Calculated properties

Ta4Mo3 (R-3m, #166) by r2SCAN => energy above hull 0.0 meV/atom, cohesive energy 7.15 eV/atom, states at Fermi level 0.71 per eV per atom, unenhanced Sommerfeld coefficient 11.69 mJ/(mol K²), density 14.25 g/cm³, formation energy with spin-orbit coupling -0.193 eV/atom
Y5Pt2Bi (I4/mcm, #140) by r2SCAN => energy above hull 8 meV/atom, cohesive energy 5.31 eV/atom, states at Fermi level 0.80 per eV per atom, unenhanced Sommerfeld coefficient 15.20 mJ/(mol K²), density 8.25 g/cm³, formation energy with spin-orbit coupling -1.013 eV/atom
L12 PtCu3 by r2SCAN => energy above hull 0.0 meV/atom, cohesive energy 4.50 eV/atom, states at Fermi level 0.39 per eV per atom, unenhanced Sommerfeld coefficient 3.72 mJ/(mol K²), density 12.81 g/cm³, formation energy with spin-orbit coupling -0.147 eV/atom [lab value: formation enthalpy -43.2 kJ/mol]
SrPd2In (P63/mmc) by r2SCAN => energy above hull 13 meV/atom, cohesive energy 3.79 eV/atom, states at Fermi level 0.44 per eV per atom, unenhanced Sommerfeld coefficient 4.12 mJ/(mol K²), density 7.27 g/cm³
HfZr2NiCu2Al3 (Amm2, #38) by r2SCAN => energy above hull 0.0 meV/atom, cohesive energy 5.11 eV/atom, states at Fermi level 0.44 per eV per atom, unenhanced Sommerfeld coefficient 9.36 mJ/(mol K²), density 7.19 g/cm³, formation energy with spin-orbit coupling -0.562 eV/atom
Au13Zn3 (P4mm, #99) by r2SCAN => energy above hull 12 meV/atom, cohesive energy 3.16 eV/atom, states at Fermi level 0.26 per eV per atom, unenhanced Sommerfeld coefficient 9.8 mJ/(mol K²), density 16.94 g/cm³, formation energy with spin-orbit coupling -0.106 eV/atom
Zr2IrPt (Pmc2_1, #26) by r2SCAN => energy above hull 8 meV/atom, cohesive energy 7.13 eV/atom, states at Fermi level 0.79 per eV per atom, unenhanced Sommerfeld coefficient 7.44 mJ/(mol K²), density 12.6 g/cm³, formation energy with spin-orbit coupling -1.072 eV/atom
NbMnRuSn (F-43m) by r2SCAN => energy above hull 83 meV/atom, cohesive energy 4.99 eV/atom, states at Fermi level 0.53 per eV per atom, unenhanced Sommerfeld coefficient 5.00 mJ/(mol K²), density 9.43 g/cm³, formation energy with spin-orbit coupling -0.182 eV/atom
Zr3Fe2Cu (P4/mmm, #123) by r2SCAN => energy above hull 92 meV/atom, cohesive energy 5.12 eV/atom, states at Fermi level 0.81 per eV per atom, unenhanced Sommerfeld coefficient 11.46 mJ/(mol K²), density 7.38 g/cm³
SrRuZn3 (C2/m, #12) by r2SCAN => energy above hull 43 meV/atom, cohesive energy 2.66 eV/atom, states at Fermi level 0.22 per eV per atom, unenhanced Sommerfeld coefficient 2.60 mJ/(mol K²), density 6.56 g/cm³
BaMg2PtGa (P4/mmm, #123) by r2SCAN => energy above hull 83 meV/atom, cohesive energy 3.36 eV/atom, states at Fermi level 0.27 per eV per atom, unenhanced Sommerfeld coefficient 3.20 mJ/(mol K²), density 5.86 g/cm³, formation energy with spin-orbit coupling -0.555 eV/atom
Ca2Pd3Ga4Al (P-4m2, #115) by r2SCAN => energy above hull 71 meV/atom, cohesive energy 3.82 eV/atom, states at Fermi level 0.44 per eV per atom, unenhanced Sommerfeld coefficient 10.3 mJ/(mol K²), density 6.20 g/cm³
Tl3BiPu3Se8 (R-3m, #166) by r²SCAN+rVV10 => energy above hull 29 meV/atom, cohesive energy 4.00 eV/atom, states at Fermi level 0.74 per eV per atom, unenhanced Sommerfeld coefficient 26.2 mJ/(mol K²), density 7.80 g/cm³, formation energy with spin-orbit coupling -1.129 eV/atom
Ba2ScIrO6 (Fm-3m, #225) by r2SCAN => energy above hull 0.0 meV/atom, cohesive energy 5.87 eV/atom, states at Fermi level 0.28 per eV per atom, unenhanced Sommerfeld coefficient 6.7 mJ/(mol K²), density 7.47 g/cm³, formation energy with spin-orbit coupling -2.659 eV/atom
SrCaBi2 (P4/mmm, #123) by r²SCAN+rVV10 => energy above hull 99 meV/atom, cohesive energy 3.20 eV/atom, states at Fermi level 0.34 per eV per atom, unenhanced Sommerfeld coefficient 3.20 mJ/(mol K²), density 7.03 g/cm³, formation energy with spin-orbit coupling -0.894 eV/atom
Zr5NbC6 (C2/m, #12) by r2SCAN => energy above hull 0.0 meV/atom, cohesive energy 7.67 eV/atom, states at Fermi level 0.18 per eV per atom, unenhanced Sommerfeld coefficient 5.2 mJ/(mol K²), density 6.76 g/cm³
Cu3RhF8 (C222) by r2SCAN => energy above hull 128 meV/atom, cohesive energy 3.66 eV/atom, states at Fermi level 0.23 per eV per atom, unenhanced Sommerfeld coefficient 6.6 mJ/(mol K²), density 4.72 g/cm³
NiFe5O8 (R-3m, #166) by r2SCAN => energy above hull 0.0 meV/atom, cohesive energy 5.24 eV/atom, states at Fermi level 0.35 per eV per atom, unenhanced Sommerfeld coefficient 11.6 mJ/(mol K²), density 5.35 g/cm³
CuPd2Se2 (Ibam, #72) by r2SCAN => energy above hull 120 meV/atom, cohesive energy 3.63 eV/atom, states at Fermi level 0.81 per eV per atom, unenhanced Sommerfeld coefficient 9.50 mJ/(mol K²), density 8.61 g/cm³
UOs2 (Fd-3m, #227) by r2SCAN => energy above hull 42 meV/atom, cohesive energy 7.37 eV/atom, states at Fermi level 1.27 per eV per atom, unenhanced Sommerfeld coefficient 9.00 mJ/(mol K²), density 19.3 g/cm³, formation energy with spin-orbit coupling -0.226 eV/atom [lab value: density 19.42 g/cm³ (MgCu2 type (C15), 297 K, X-ray powder diffraction)]
AmMg2FeH8 (P-3m1) by r2SCAN => energy above hull 0.0 meV/atom, cohesive energy 2.81 eV/atom, states at Fermi level 0.05 per eV per atom, unenhanced Sommerfeld coefficient 1.3 mJ/(mol K²), density 5.47 g/cm³, formation energy with spin-orbit coupling -0.379 eV/atom
DyIr2Si2 (I4/mmm, #139) by r2SCAN (remark: 4f levels left out) => energy above hull 0.0 meV/atom, states at Fermi level 0.36 per eV per atom, unenhanced Sommerfeld coefficient 4.25 mJ/(mol K²), density 12.28 g/cm³, formation energy with spin-orbit coupling -1.167 eV/atom
Rb2U3Po6 (C2/m, #12) by r²SCAN+rVV10 => energy above hull 23 meV/atom, cohesive energy 4.00 eV/atom, states at Fermi level 0.43 per eV per atom, unenhanced Sommerfeld coefficient 11.1 mJ/(mol K²), density 7.46 g/cm³, formation energy with spin-orbit coupling -0.778 eV/atom
LaAu7Zn5 (Imm2) by r2SCAN => energy above hull 20 meV/atom, cohesive energy 3.11 eV/atom, states at Fermi level 0.34 per eV per atom, unenhanced Sommerfeld coefficient 10.4 mJ/(mol K²), density 13.48 g/cm³, formation energy with spin-orbit coupling -0.401 eV/atom